Simulation summary

We ran HSE on Ge₂Te₃ [P3̄1m, #162] and found that its density of states within about 0.2 eV of the Fermi energy is 0.305 states/eV per atom.

When trigonal HoH₃ is calculated with r²SCAN, the bulk modulus B is 87 GPa. In the lab, it shows a bulk modulus of 87 GPa (compression in silicone oil).